Task: estimate the HSEsol result for NaBrO3 (P213).
Answer: θD 319 K
Measurements on NaBrO3 (P213) find a Debye temperature of 217 K (from elastic constants, BrO3 counted as one unit).

Task: estimate the r2SCAN result for the (103) face of SrRh2P2 (I4/mmm) (Rh-terminated, with P beneath).
Answer: isotropic part of the surface stress tensor (positive for tension) 0.4 N/m

Task: estimate the r2SCAN result for TiNi5Ge (P4/mmm).
Answer: principal EFG component Vzz at the Ti site 0.25 ×10²¹ V/m², EFG asymmetry parameter η at the Ti site 0.00, magnitude of the Ti quadrupole coupling constant 1.48 MHz, highest NQR transition frequency for Ti 0.318 MHz, principal EFG component Vzz at the Ge site 1.81 ×10²¹ V/m² and EFG asymmetry parameter η at the Ge site 0.00

Q: What does vdW-DF-C09 give for NaLuS2 (R-3m)?
A: The average volume per atom is 21.2 Å3/atom.
In experiments on it, the volume is 21.49 Å³/atom (293 K, diffraction).

Q: What does r2SCAN give for Y2Pt4Ge3Sb (P-4m2)?
A: The average volume per atom is 19.2 Å3/atom.

Q: What does r2SCAN give for Ti2Zn5Ge (Pbam)?
A: The 3d-projected electron count per Ti site in the occupied bands is 3.4, the DOS-weighted average of E − EF over occupied Ti 3d states is -1.61 eV, the 3d-projected electron count per Zn site in the occupied bands is 10, the DOS-weighted average of E − EF over occupied Zn 3d states is -7.54 eV, the 4s-projected electron count per Ge site in the occupied bands is 1.6 and the DOS-weighted average of E − EF over occupied Ge 4s states is -9.12 eV.

Task: estimate the r2SCAN result for CsSnF3 (Pnma).
Answer: band-gap shift per unit pressure -3.7 meV/GPa, calculated slope of Eg versus the natural logarithm of volume 0.05 eV, calculated rate of change of the minimum vertical gap with the natural logarithm of volume 0.14 eV and modulus of hydrostatic compression 13.8 GPa

Q: What does r2SCAN give for La2Fe2C3 (C2/m)?
A: The C46 is 4.5 GPa.

Q: What does rev-vdW-DF2 give for a neutral selenium-site vacancy (site 1 of 7) in TaW3SSe7 (Pm) (24-atom supercell, elemental reference states) (remark: doubtful: it includes the strain energy of another functional's geometry)?
A: The formation enthalpy is 3.22 eV.

Task: estimate the HSE06 result for PtZn2In (I-4m2).
Answer: average volume per atom 16.1 Å3/atom

Task: estimate the r2SCAN result for La6MnSn2S14 (P3) (at 600 K).
Answer: κ_lat (a axis) 0.77 W/m·K, lattice thermal conductivity along the b axis 0.77 W/m·K and κ_lat (c axis) 0.83 W/m·K

Q: What does r2SCAN give for BaCoGe2 (Cmcm)?
A: The C44 is 55.8 GPa, the C55 is 35.0 GPa and the C66 is 36.7 GPa.

Q: What does HSE06 give for NiSi0.5Ge0.5(010)/Si0.5Ge0.5(001) interface with Pd substituted for Ni (1.62·10¹⁴ at./cm²) (remark: an idealized interface; the same calculation in r2SCAN failed its lab check)?
A: The n-type SBH is 0.72 eV and the p-type Schottky barrier height is 0.20 eV.

Q: What does LDA give for Ti2CAs (P63/mmc)?
A: The average volume per atom is 12.6 Å3/atom.

Task: estimate the r2SCAN result for the (100) surface of Al8O5(BO4)(BO3)3 (C2/m) (ending in O (out of 3 O) over O (out of AlO5), half a plane of Al, O, AlO4 (out of AlO5), 2 O (out of 3 O) and B, from the bulk band edges).
Answer: surface electron affinity χ 3.83 eV

Task: estimate the HSE06 result for fluorine replacing sulfur in Sb2Te2S (R-3m).
Answer: (+1/0) CTL above the VBM 0.46 eV and (+1/0) CTL below the CBM 0.00 eV